| Compound | Symmetry | Case | Functional | Result | observed |
|---|---|---|---|---|---|
| CoBeB | Cmcm, orthorhombic | - | r2SCAN | ρ 5.64 g/cm³; total DOS at the Fermi energy 0.33 per eV per atom | - |
| Ca(ClO$_{2}$)$_{2}$ | C2, monoclinic | - | r2SCAN | average volume per atom 17.2 A^3/atom | Ca(ClO2)2 (Ccce): volume = 14.84 Å³/atom (293 K, diffraction) |
| CsTi$_{2}$Bi$_{2}$N | P4/mmm, tetragonal | - | phonons alone in PBEsol, at 300 K | electron λ$_{mfp}$(300 K) 3.1 nm | - |
| HfScN$_{2}$ | P4/mmm, tetragonal | 1:1 superlattice | revPBE | theoretical band gap 0.00 eV | - |